r2SCAN predicts that alpha-TiPt (remark: has imaginary modes; without LO-TO splitting) has a highest phonon wavenumber at q = 0 (without LO–TO splitting) of 252 cm-1. HSE06 predicts that rhombohedral Sb (R-3m) (+3.38% shear strain between [1-100] and [0001]) (remark: without LO-TO splitting) has a highest phonon wavenumber at q = 0 (without LO–TO splitting) of 166 cm-1. When unstrained Sb (R-3m) is measured, the highest zone-centre phonon is 155.8 cm⁻¹ (single crystal, 7 K, femtosecond pump-probe reflectivity). LDA gives MgWS₄ (P2/c) ((100)-plane biaxial strain: -4.5%) (remark: without LO-TO splitting) a highest phonon wavenumber at q = 0 (without LO–TO splitting) of 466 cm-1. PBEsol predicts that Cr₂PtPdNi₂ (P4/mmm) (remark: not the ground state; doubtful; without LO-TO splitting) has a highest phonon wavenumber at q = 0 (without LO–TO splitting) of 308 cm-1. PBEsol gives FeRh4ZnSn2 (P4/mmm) (remark: not the ground state; without LO-TO splitting) a highest phonon wavenumber at q = 0 (without LO–TO splitting) of 231 cm-1. PBEsol predicts that Mg₃Ag₄Al (I4/mmm) (remark: without LO-TO splitting) has a highest phonon wavenumber at q = 0 (without LO–TO splitting) of 262 cm-1. r2SCAN predicts that La₃ZnCd₂ (P4/mmm) (remark: without LO-TO splitting) has a highest phonon wavenumber at q = 0 (without LO–TO splitting) of 112 cm-1. r²SCAN+U gives BaTm₂NiO₅ (Pnma) (remark: without LO-TO splitting) a highest phonon wavenumber at q = 0 (without LO–TO splitting) of 620 cm-1.